Vanadium
Electron affinity: 0.53 eV

Bismuth
Electron affinity: 0.94 eV